First-principles data

cubic NaAg2 (Fd-3m, No. 227) ((001) biaxial strain, ε = +0.5%) was studied in PBEsol, where its basal-plane resistivity due to electron-phonon scattering at room temperature equals 5.287 μΩ-cm, its c-axis ρe-ph at room temperature equals 5.295 μΩ-cm, its e-ph coupling constant equals 0.184 and its electron mean free path at room temperature equals 26.77 nm.
IrO2 (P42/mnm) (at 1.5 GPa) was studied in PBEsol, where its basal-plane resistivity due to electron-phonon scattering at room temperature equals 6.834 μΩ-cm, its c-axis ρe-ph at room temperature equals 11.10 μΩ-cm, its e-ph coupling constant equals 0.156 and its electron mean free path at room temperature equals 16.52 nm. Experimentally, IrO2 (rutile, P42/mnm) at ambient pressure has a resistivity of 28 μΩ cm (single crystal, in the basal plane, 300 K, resistivity) and a resistivity of 49 μΩ cm (single crystal, along c, 300 K, resistivity).
Within r2SCAN, trigonal CuAl2 (P-3m1, No. 164) (cell parameters taken from NiAl2) is found to have a basal-plane resistivity due to electron-phonon scattering at room temperature of 3.396 μΩ-cm, a c-axis ρe-ph at room temperature of 6.459 μΩ-cm, an e-ph coupling constant of 0.228 and an electron mean free path at room temperature of 26.86 nm. Experiment gives unstrained CuAl2 (I4/mcm) a resistivity of 6.5 μΩ cm (295 K).
hexagonal close-packed Tc was studied in PBEsol, where its basal-plane resistivity due to electron-phonon scattering at room temperature equals 15.52 μΩ-cm, its c-axis ρe-ph at room temperature equals 11.14 μΩ-cm, its e-ph coupling constant equals 0.886 and its electron mean free path at room temperature equals 4.183 nm. In the lab, it shows a resistivity of 18 μΩ cm, a resistivity of 17.9 μΩ cm (273 K, electrical conductivity) and an electron–phonon coupling constant of 0.65 (by McMillan's formula, McMillan equation with calorimetric Tc and Debye temperature).
α-Ta2C (P-3m1) (+3% uniaxial strain along [0001]) was studied in PBEsol, where its basal-plane resistivity due to electron-phonon scattering at room temperature equals 16.47 μΩ-cm, its c-axis ρe-ph at room temperature equals 14.95 μΩ-cm, its e-ph coupling constant equals 0.181 and its electron mean free path at room temperature equals 16.93 nm. When unstrained Ta2C (P-3m1) is measured, the resistivity is 49 μΩ cm (293 K).
tetragonal NbRh (P4/mmm, No. 123) was studied in PBEsol (remark: doubtful), where its basal-plane resistivity due to electron-phonon scattering at room temperature equals 15.70 μΩ-cm, its c-axis ρe-ph at room temperature equals 14.29 μΩ-cm, its e-ph coupling constant equals 0.892 and its electron mean free path at room temperature equals 4.893 nm.
Within r2SCAN, hexagonal NiAl (P-6m2, No. 187) is found to have a basal-plane resistivity due to electron-phonon scattering at room temperature of 7.066 μΩ-cm, a c-axis ρe-ph at room temperature of 2.667 μΩ-cm, an e-ph coupling constant of 0.163 and an electron mean free path at room temperature of 23.05 nm. As measured, NiAl (Pm-3m) has a resistivity of 9.3 μΩ cm (300 K).